Calculated properties

Be2 Mg1 Te3 (Cc), p-type transport / HSE06 + SOC / thermopower S with 1e+18 carriers/cm³ at room temperature 450 uV/K / thermopower S with 1e+19 carriers/cm³ at room temperature 262 uV/K / thermopower S with 1e+20 carriers/cm³ at room temperature 109 uV/K / thermopower S with 1e+21 carriers/cm³ at room temperature 33 uV/K
C3 N6 Y2 (C2/m) / DFT (PBEsol) / total (electronic + ionic) dielectric constant 11.2
amorphous Hf$_{0.51}$Al$_{0.25}$La$_{0.24}$O$_x$ / r²SCAN with HSE06's shift (remark: a learned potential made the glass) / calculated Tauc optical gap 5.570 eV / refractive index at 633 nm 2.001
HfSiS4 (I41/amd) / PET-OMat-S (machine-learned potential) / mean atomic volume 21.2 A^3/atom
Al2 B2 Ba1 O7 (R32), $\mathrm{V_{Ba}}$, in the growth regime where the defect forms most readily / r²SCAN with HSE06 band edges (remark: further charges may be stable) / formation energy at the VBM for charge state -1 5.92 eV / formation energy at the VBM for charge state -2 8.36 eV
Ag3 Mg5 (Cmmm) / PET-OMat-S (machine-learned potential) / mean atomic volume 19.3 A^3/atom
hcp Ho (P63/mmc), (10-11) surface, ending in Ho over Ho / r2SCAN meta-GGA / E$_{surf}$ 1.07 J/m²
Si1 Zr5 (R32) / r2SCAN meta-GGA / softest optical mode frequency at q = 0 (negative if unstable) 71.10 cm⁻¹
rhodium silicide (Pnma) / r2SCAN meta-GGA / average phonon frequency 250 cm⁻¹ / Debye temperature from the mean phonon frequency 480 K / maximum phonon gap width Δω$_{max}$ 17 cm⁻¹ / ZPVE 46.5 meV per atom / specific heat at constant volume at 298 K 0.333 J/g·K
Na2W2O7 (Cmce) / revPBE+D3 (remark: D3 may have made this false) / formation energy from the elements -2.11 eV atom⁻¹; vs experimental value: formation enthalpy = -2485 kJ/mol
aluminum selenate(10$\bar{1}$4) slab (R$\bar{3}$), top layer O, then O and AlO, from the bulk band edges / r2SCAN meta-GGA / valence band maximum below the vacuum level 8.60 eV
K4La3PuS8 (R-3m) / r²SCAN+rVV10 / electron eff. mass (ab plane) 7.6 m₀
amorphous indium aluminum oxide (Al/(In+Al) = 0.05) / r²SCAN+rVV10 (remark: a learned potential made the glass) / harmonic specific heat at 100 K 0.167 J/g·K / harmonic specific heat at 150 K 0.241 J/g·K / harmonic specific heat at 200 K 0.297 J/g·K / harmonic specific heat at 250 K 0.338 J/g·K / harmonic specific heat at room temperature 0.367 J/g·K / harmonic specific heat at 400 K 0.403 J/g·K
Bi2 Sn2 Te5 (P$\bar{3}$m1) / HSE06 + SOC / σ/τ (undoped, 300 K) 2.1 ×10¹⁸ per Ω m s / σ/τ (undoped, 600 K) 5.9 ×10¹⁸ per Ω m s / σ/τ (undoped, 900 K) 9.5 ×10¹⁸ per Ω m s
LaZr2N3 (P63/mmc) / r2SCAN meta-GGA / calculated density 7.34 g/cm3 / energy above the lowest-energy combination of other phases 18 meV per atom / E$_{coh}$ per atom 6.76 eV atom⁻¹ / Fermi-level density of states 0.27 per eV per atom
Cr3 F1 O12 Sr5 (P2$_1$) / r²SCAN+U / magnetic moment per atom 0.14 μB per atom
Ga1 Ge7 Hf4 (I$\bar{4}$m2) / r2SCAN meta-GGA / average interband ε₂ between 800 and 2500 nm 38
amorphous Ge24Te44Se32 / r²SCAN+rVV10 (remark: a learned potential made the glass) / harmonic specific heat at 500 K 0.249 J/g·K / harmonic specific heat at 600 K 0.250 J/g·K
Zr2TiVS8 (P2/m), Cl substituting for S (site 4 of 4), 1 in 16 / HSE12 / total magnetic moment per cell 3 Bohr magnetons / largest local spin magnetic moment μ$_{spin}$ 1.801 Bohr magnetons
TeSe (P1), Sb on Se's site, site 1a at 0.73 0.77 0.84, in the growth that favours it most / r²SCAN+rVV10 with HSE06 band edges (remark: further charges may be stable) / ΔH$_f$ (E$_F$ = E$_{VBM}$ + E$_g$/2) 0.63 eV
Ir6Sn5B2 (P-62m) / r2SCAN meta-GGA / resistivity–mean free path product along the worst axis 37.1 ×10⁻¹⁶ Ω m²
Ag1 As1 In2 S2 (I$\bar{4}$m2) / mBEEF / harmonic mean of the directional hole effective masses 0.179 m₀
Ag3 Ni4 O12 Y1 (Im$\bar{3}$) / r²SCAN+U / formation energy from the elements -1.08 eV atom⁻¹
CaWO4 (I41/a), +1.5% uniaxial strain along [001] / GW (G0W0 from PBE) / calculated VBM–CBM gap 6.09 eV
Ir2 Mg1 O9 Sr3 (P$\bar{3}$m1) / r2SCAN meta-GGA / largest spin magnetic moment in an atom-centered sphere 0.79 Bohr magnetons
Bi1 O6 Re2 (C2/c) / HSE06 + SOC / S (undoped, highest-σ direction, 300 K) -6 uV/K / S (undoped, highest-σ direction, 600 K) -4 uV/K / S (undoped, highest-σ direction, 900 K) 3 uV/K / intrinsic S at room temperature along the principal axis with the second-largest σ -17 uV/K / intrinsic S at T = 600 K along the principal axis with the second-largest σ -24 uV/K / intrinsic S at T = 900 K along the principal axis with the second-largest σ -20 uV/K
Ba4 In1 Nb1 O8(100) slab (Cmmm), top layer 2 O, then Ba$_4$InNbO$_4$ / r2SCAN meta-GGA / position of filled surface states above the valence band edge 0.51 eV / unoccupied surface-state depth (E$_c$ − E$_{ss}$) 1.20 eV / average surface stress (f$_{xx}$ + f$_{yy}$)/2 (positive in tension) 0.4 N/m
Ag1 Br6 Cs1 La1 (C2) / r²SCAN+rVV10 / energy separation to the next valence band of the same spin 0.46 eV
Ti2Mn12P7 (P-6) / r2SCAN meta-GGA (remark: metallic, and in good metals electrons carry most of the heat) / K/G 1.38 / longitudinal sound velocity v$_L$ 6.26 km s⁻¹ / transverse sound velocity 3.80 km s⁻¹ / average speed of sound 4.20 km s⁻¹ / Debye characteristic temperature 538 K / minimum phonon thermal conductivity 1.4 W/mK
La1 Mg8 Pd4 (I4/mmm) / r2SCAN meta-GGA / calculated VBM–CBM gap 0.00 eV
cubic Laves phase HfZn$_2$ / optB88-vdW / length of lattice vector a 7.318 angstrom; vs experimental value: a = 7.32 Å (diffraction)
Ni3 Sn4(10$\bar{1}$1) slab (R$\bar{3}$m), top layer Sn, then Sn and Ni / r2SCAN meta-GGA / E$_{surf}$ 1.02 J/m²